First-principles data

DFT (PBEsol) predicts that Ti3Sn (Pm-3n) has a lowest zone-center optical phonon frequency (negative if imaginary) of 92.47 cm^-1, a directionally averaged linear coefficient of thermal expansion (CTE) at 300 K of 9.514 10⁻⁶/K, an average Grüneisen parameter at 300 K of 1.511, a C$_p$ at 300 K of 99.36 J/(mol K) and a third-law entropy at 298.15 K of 130.24 J/(mol K).
PET-OMAD-S (machine-learned potential) predicts that FeB-type titanium monosilicide (TiSi) has a lowest zone-center optical phonon frequency (negative if imaginary) of 170.8 cm^-1, a directionally averaged linear coefficient of thermal expansion (CTE) at 300 K of 8.450 10⁻⁶/K, an average Grüneisen parameter at 300 K of 1.517, a C$_p$ at 300 K of 42.64 J/(mol K) and a third-law entropy at 298.15 K of 40.98 J/(mol K). In the lab, it shows a linear thermal expansion coefficient of 8.8 10⁻⁶/K (293 to 643 K), a heat capacity of 45.4 J/(mol K) (298 K) and a standard entropy of 49 J/(mol K) (orthorhombic, 298 K).
DFT (r2SCAN) predicts that Zr$_2$Si (dizirconium silicide) (I4/mcm) has a lowest zone-center optical phonon frequency (negative if imaginary) of 151.5 cm^-1, a directionally averaged linear coefficient of thermal expansion (CTE) at 300 K of 6.906 10⁻⁶/K, a linear thermal expansion coefficient perpendicular to the c axis at 300 K of 5.069 10⁻⁶/K, an α$_c$ at 300 K of 10.58 10⁻⁶/K, an average Grüneisen parameter at 300 K of 1.384 and a C$_p$ at 300 K of 69.69 J/(mol K).
DFT (r2SCAN) gives ordered BaS$_{0.5}$Te$_{0.5}$ (R$\bar{3}$m) a lowest zone-center optical phonon frequency (negative if imaginary) of 70.34 cm^-1, a directionally averaged linear coefficient of thermal expansion (CTE) at 300 K of 13.79 10⁻⁶/K, an average Grüneisen parameter at 300 K of 1.439, a C$_p$ at 300 K of 49.60 J/(mol K) and a third-law entropy at 298.15 K of 89.90 J/(mol K).
DFT (r2SCAN) predicts that Ag$_2$CaS$_2$ (P$\bar{3}$m1) has a lowest zone-center optical phonon frequency (negative if imaginary) of 78.56 cm^-1, a directionally averaged linear coefficient of thermal expansion (CTE) at 300 K of 19.42 10⁻⁶/K, a linear thermal expansion coefficient perpendicular to the c axis at 300 K of 17.29 10⁻⁶/K, an α$_c$ at 300 K of 23.67 10⁻⁶/K, an average Grüneisen parameter at 300 K of 2.026 and a C$_p$ at 300 K of 122.60 J/(mol K).
DFT (r2SCAN) predicts that α-cadmium(II) sulfate (CdSO4) has a lowest zone-center optical phonon frequency (negative if imaginary) of 64.06 cm^-1, a directionally averaged linear coefficient of thermal expansion (CTE) at 300 K of 9.496 10⁻⁶/K, an average Grüneisen parameter at 300 K of 0.825, a C$_p$ at 300 K of 101.04 J/(mol K) and a third-law entropy at 298.15 K of 123.00 J/(mol K). Experiment gives CdSO4 (Pmn21) a heat capacity of 100.4 J/(mol K) (single crystal) and a standard entropy of 123 J/(mol K) (orthorhombic, 298 K).
DFT (r2SCAN) predicts that ordered In$_{0.8}$Al$_{0.2}$Sb (I$\bar{4}$m2) has a lowest zone-center optical phonon frequency (negative if imaginary) of 36.31 cm^-1, a directionally averaged linear coefficient of thermal expansion (CTE) at 300 K of 4.796 10⁻⁶/K, an average Grüneisen parameter at 300 K of 0.566, a C$_p$ at 300 K of 47.92 J/(mol K) and a third-law entropy at 298.15 K of 84.16 J/(mol K).
PET-OMAD-S (machine-learned potential) predicts that ordered Mg$_{0.25}$Cd$_{0.75}$Se (P$\bar{4}$3m) has a lowest zone-center optical phonon frequency (negative if imaginary) of 37.40 cm^-1, a directionally averaged linear coefficient of thermal expansion (CTE) at 300 K of 3.621 10⁻⁶/K, an average Grüneisen parameter at 300 K of 0.376, a C$_p$ at 300 K of 47.72 J/(mol K) and a third-law entropy at 298.15 K of 82.26 J/(mol K).
PET-OMAD-S (machine-learned potential) predicts that ordered Sn$_{0.2}$Si$_{0.8}$ (C2/m) has a lowest zone-center optical phonon frequency (negative if imaginary) of 59.72 cm^-1, a directionally averaged linear coefficient of thermal expansion (CTE) at 300 K of 2.454 10⁻⁶/K, an average Grüneisen parameter at 300 K of 0.350, a C$_p$ at 300 K of 21.13 J/(mol K) and a third-law entropy at 298.15 K of 25.45 J/(mol K).
DFT (r2SCAN) predicts that Hf3ZrCN3 (Pm-3m) has a lowest zone-center optical phonon frequency (negative if imaginary) of 152.3 cm^-1, a directionally averaged linear coefficient of thermal expansion (CTE) at 300 K of 6.034 10⁻⁶/K, an average Grüneisen parameter at 300 K of 1.819, a C$_p$ at 300 K of 158.56 J/(mol K) and a third-law entropy at 298.15 K of 164.80 J/(mol K).
DFT (PBEsol) gives CuIrSc$_2$ (Fm$\bar{3}$m) a lowest zone-center optical phonon frequency (negative if imaginary) of 106.3 cm^-1, a directionally averaged linear coefficient of thermal expansion (CTE) at 300 K of 10.57 10⁻⁶/K, an average Grüneisen parameter at 300 K of 1.803, a C$_p$ at 300 K of 97.44 J/(mol K) and a third-law entropy at 298.15 K of 141.76 J/(mol K).
PET-OMAD-S (machine-learned potential) gives Ga$_4$N$_3$P (Cm) a lowest zone-center optical phonon frequency (negative if imaginary) of 95.71 cm^-1, a directionally averaged linear coefficient of thermal expansion (CTE) at 300 K of 4.538 10⁻⁶/K, an average Grüneisen parameter at 300 K of 0.773, a C$_p$ at 300 K of 156.56 J/(mol K) and a third-law entropy at 298.15 K of 162.16 J/(mol K).
DFT (r2SCAN) predicts that AlWMo$_2$ (P4/mmm) has a lowest zone-center optical phonon frequency (negative if imaginary) of 142.5 cm^-1, a directionally averaged linear coefficient of thermal expansion (CTE) at 300 K of 6.359 10⁻⁶/K, an average Grüneisen parameter at 300 K of 1.778, a C$_p$ at 300 K of 95.24 J/(mol K) and a third-law entropy at 298.15 K of 124.00 J/(mol K).
PET-OMAD-S (machine-learned potential) gives quartz (silicon dioxide) (SiO2) (P3$_2$21) (under an applied pressure of 4.5 GPa) a lowest zone-center optical phonon frequency (negative if imaginary) of 139.1 cm^-1, a directionally averaged linear coefficient of thermal expansion (CTE) at 300 K of 7.925 10⁻⁶/K, a linear thermal expansion coefficient perpendicular to the c axis at 300 K of 10.07 10⁻⁶/K, an α$_c$ at 300 K of 3.635 10⁻⁶/K, an average Grüneisen parameter at 300 K of 0.597 and a C$_p$ at 300 K of 44.82 J/(mol K). In the lab, SiO2 (quartz, P3121) at ambient pressure shows a linear thermal expansion coefficient of 14 10⁻⁶/K (293 to 473 K), a linear thermal expansion coefficient of 13.37 10⁻⁶/K (in the basal plane, 273 to 353 K) and a Grüneisen parameter of 0.71 (298 K). In the lab, SiO2 (α quartz, P3121) at ambient pressure shows a linear thermal expansion coefficient of 7.8 10⁻⁶/K (single crystal, along c). In the lab, SiO2 (α-quartz, P3121) at ambient pressure shows a heat capacity of 44.7 J/(mol K) (293 K).
DFT (r2SCAN) gives cubic ruthenium ditelluride (RuTe2) (under an applied pressure of 3 GPa) a lowest zone-center optical phonon frequency (negative if imaginary) of 106.7 cm^-1, a directionally averaged linear coefficient of thermal expansion (CTE) at 300 K of 6.605 10⁻⁶/K, an average Grüneisen parameter at 300 K of 1.495, a C$_p$ at 300 K of 71.19 J/(mol K) and a third-law entropy at 298.15 K of 95.22 J/(mol K). When RuTe2 (Pa-3) at ambient pressure is measured, the heat capacity is 72.42 J/(mol K) (powder, 298.15 K, adiabatic calorimetry) and the standard entropy is 94.95 J/(mol K) (powder, 298.15 K, adiabatic calorimetry).
DFT (r2SCAN) gives MgNi2Al (Fm-3m) a lowest zone-center optical phonon frequency (negative if imaginary) of 169.5 cm^-1, a directionally averaged linear coefficient of thermal expansion (CTE) at 300 K of 12.54 10⁻⁶/K, an average Grüneisen parameter at 300 K of 1.717, a C$_p$ at 300 K of 92.36 J/(mol K) and a third-law entropy at 298.15 K of 104.64 J/(mol K).
DFT (r2SCAN) gives GaMoTi$_2$ (P4/mmm) a lowest zone-center optical phonon frequency (negative if imaginary) of 167.2 cm^-1, a directionally averaged linear coefficient of thermal expansion (CTE) at 300 K of 7.890 10⁻⁶/K, an average Grüneisen parameter at 300 K of 1.445, a C$_p$ at 300 K of 94.68 J/(mol K) and a third-law entropy at 298.15 K of 114.60 J/(mol K).
PET-OMAD-S (machine-learned potential) gives ordered In$_{0.5}$Al$_{0.5}$Sb (P3m1) a lowest zone-center optical phonon frequency (negative if imaginary) of 39.75 cm^-1, a directionally averaged linear coefficient of thermal expansion (CTE) at 300 K of 2.091 10⁻⁶/K, a linear thermal expansion coefficient perpendicular to the c axis at 300 K of 3.237 10⁻⁶/K, an α$_c$ at 300 K of -0.200 10⁻⁶/K, an average Grüneisen parameter at 300 K of 0.234 and a C$_p$ at 300 K of 47.14 J/(mol K).
PET-OMAD-S (machine-learned potential) gives ordered AlAs$_{0.25}$Sb$_{0.75}$ (P$\bar{4}$m2) a lowest zone-center optical phonon frequency (negative if imaginary) of 58.49 cm^-1, a directionally averaged linear coefficient of thermal expansion (CTE) at 300 K of 2.423 10⁻⁶/K, an average Grüneisen parameter at 300 K of 0.290, a C$_p$ at 300 K of 45.36 J/(mol K) and a third-law entropy at 298.15 K of 64.10 J/(mol K).
PET-OMAD-S (machine-learned potential) gives Ca2PtPd (Fm-3m) a lowest zone-center optical phonon frequency (negative if imaginary) of 70.95 cm^-1, a directionally averaged linear coefficient of thermal expansion (CTE) at 300 K of 17.59 10⁻⁶/K, an average Grüneisen parameter at 300 K of 1.835, a C$_p$ at 300 K of 98.84 J/(mol K) and a third-law entropy at 298.15 K of 169.68 J/(mol K).
DFT (PBEsol) predicts that AlAgPd$_2$ (P4/mmm) has a lowest zone-center optical phonon frequency (negative if imaginary) of 107.7 cm^-1, a directionally averaged linear coefficient of thermal expansion (CTE) at 300 K of 12.03 10⁻⁶/K, an average Grüneisen parameter at 300 K of 2.155, a C$_p$ at 300 K of 96.40 J/(mol K) and a third-law entropy at 298.15 K of 134.88 J/(mol K).
DFT (r2SCAN) gives RuMoHf$_2$ (P4/mmm) a lowest zone-center optical phonon frequency (negative if imaginary) of 107.1 cm^-1, a directionally averaged linear coefficient of thermal expansion (CTE) at 300 K of 7.185 10⁻⁶/K, a linear thermal expansion coefficient perpendicular to the c axis at 300 K of 7.753 10⁻⁶/K, an α$_c$ at 300 K of 6.047 10⁻⁶/K, an average Grüneisen parameter at 300 K of 1.725 and a C$_p$ at 300 K of 99.48 J/(mol K).
DFT (r2SCAN) predicts that hcp Sr (P63/mmc) has a lowest zone-center optical phonon frequency (negative if imaginary) of 41.52 cm^-1, a directionally averaged linear coefficient of thermal expansion (CTE) at 300 K of 18.35 10⁻⁶/K, a linear thermal expansion coefficient perpendicular to the c axis at 300 K of 18.39 10⁻⁶/K, an α$_c$ at 300 K of 18.27 10⁻⁶/K, an average Grüneisen parameter at 300 K of 0.894 and a C$_p$ at 300 K of 26.01 J/(mol K). Measurements on Sr (Fm-3m) find a linear thermal expansion coefficient of 23 10⁻⁶/K, a Grüneisen parameter of 0.9 and a heat capacity of 26.4 J/(mol K) (298 K). Measurements on Sr (fcc, Fm-3m) find a linear thermal expansion coefficient of 22.5 10⁻⁶/K (293 K) and a linear thermal expansion coefficient of 23 10⁻⁶/K (293 K).
DFT (r2SCAN) predicts that PdCu (P$\bar{6}$m2) has a lowest zone-center optical phonon frequency (negative if imaginary) of 96.68 cm^-1, a directionally averaged linear coefficient of thermal expansion (CTE) at 300 K of 13.48 10⁻⁶/K, a linear thermal expansion coefficient perpendicular to the c axis at 300 K of 15.14 10⁻⁶/K, an α$_c$ at 300 K of 10.15 10⁻⁶/K, an average Grüneisen parameter at 300 K of 2.343 and a C$_p$ at 300 K of 49.56 J/(mol K).
DFT (PBEsol) gives RhLaTe (F$\bar{4}$3m) a lowest zone-center optical phonon frequency (negative if imaginary) of 103.9 cm^-1, a directionally averaged linear coefficient of thermal expansion (CTE) at 300 K of 12.94 10⁻⁶/K, an average Grüneisen parameter at 300 K of 2.359, a C$_p$ at 300 K of 74.91 J/(mol K), a third-law entropy at 298.15 K of 126.72 J/(mol K) and a refractive index difference n$_e$ − n$_o$ of 0.000.
PET-OMAD-S (machine-learned potential) predicts that Al$_3$Ni$_2$Co (P4/mmm) has a lowest zone-center optical phonon frequency (negative if imaginary) of 144.6 cm^-1, a directionally averaged linear coefficient of thermal expansion (CTE) at 300 K of 12.51 10⁻⁶/K, an average Grüneisen parameter at 300 K of 1.936, a C$_p$ at 300 K of 135.30 J/(mol K) and a third-law entropy at 298.15 K of 146.88 J/(mol K).
DFT (r2SCAN) gives MgO (magnesia) (P4$_2$/mnm) a lowest zone-center optical phonon frequency (negative if imaginary) of 127.7 cm^-1, a directionally averaged linear coefficient of thermal expansion (CTE) at 300 K of 4.704 10⁻⁶/K, an average Grüneisen parameter at 300 K of 0.681, a C$_p$ at 300 K of 35.90 J/(mol K) and a third-law entropy at 298.15 K of 29.06 J/(mol K). In the lab, MgO (Fm-3m) shows a linear thermal expansion coefficient of 13.5 10⁻⁶/K (approximate) and a standard entropy of 6.4 cal/(mol K) (298 K, low-temperature heat capacity). In the lab, MgO (periclase) shows a heat capacity of 8.88 cal/(mol K) (298 K, macrocrystalline). In the lab, MgO (phase not stated) shows a Grüneisen parameter of 1.52 (thermodynamic gamma).
DFT (PBEsol) gives AgCa$_2$Si (Fm$\bar{3}$m) a lowest zone-center optical phonon frequency (negative if imaginary) of 80.87 cm^-1, a directionally averaged linear coefficient of thermal expansion (CTE) at 300 K of 16.42 10⁻⁶/K, an average Grüneisen parameter at 300 K of 1.420, a C$_p$ at 300 K of 98.28 J/(mol K) and a third-law entropy at 298.15 K of 156.00 J/(mol K).
PET-OMAD-S (machine-learned potential) predicts that VP$_2$ (vanadium diphosphide) (C2/m) has a lowest zone-center optical phonon frequency (negative if imaginary) of 225.3 cm^-1, a directionally averaged linear coefficient of thermal expansion (CTE) at 300 K of 6.969 10⁻⁶/K, an average Grüneisen parameter at 300 K of 1.251, a C$_p$ at 300 K of 62.91 J/(mol K) and a third-law entropy at 298.15 K of 56.58 J/(mol K).
PET-OMAD-S (machine-learned potential) gives Hf$_2$S (dihafnium sulfide) (P6$_3$/mmc) a lowest zone-center optical phonon frequency (negative if imaginary) of 69.97 cm^-1, a directionally averaged linear coefficient of thermal expansion (CTE) at 300 K of 8.195 10⁻⁶/K, a linear thermal expansion coefficient perpendicular to the c axis at 300 K of 5.901 10⁻⁶/K, an α$_c$ at 300 K of 12.78 10⁻⁶/K, an average Grüneisen parameter at 300 K of 1.464 and a C$_p$ at 300 K of 70.56 J/(mol K).
PET-OMAD-S (machine-learned potential) predicts that GaAs (P63/mmc) has a lowest zone-center optical phonon frequency (negative if imaginary) of 87.93 cm^-1, a directionally averaged linear coefficient of thermal expansion (CTE) at 300 K of 11.70 10⁻⁶/K, a linear thermal expansion coefficient perpendicular to the c axis at 300 K of 2.615 10⁻⁶/K, an α$_c$ at 300 K of 29.88 10⁻⁶/K, an average Grüneisen parameter at 300 K of 1.238 and a C$_p$ at 300 K of 49.16 J/(mol K). In experiments on GaAs (F-43m), the linear thermal expansion coefficient is 5.73 10⁻⁶/K (300 K), the linear thermal expansion coefficient is 5.8 10⁻⁶/K (300 K) and the Grüneisen parameter is 0.72 (298 K). In experiments on GaAs (zincblende, F-43m), the linear thermal expansion coefficient is 6.05 10⁻⁶/K (300 K) and the heat capacity is 50.6 J/(mol K) (300 K).
DFT (r2SCAN) gives Hf$_3$MgN (Pm$\bar{3}$m) a lowest zone-center optical phonon frequency (negative if imaginary) of 123.0 cm^-1, a directionally averaged linear coefficient of thermal expansion (CTE) at 300 K of 7.172 10⁻⁶/K, an average Grüneisen parameter at 300 K of 1.503, a C$_p$ at 300 K of 113.10 J/(mol K) and a third-law entropy at 298.15 K of 158.30 J/(mol K).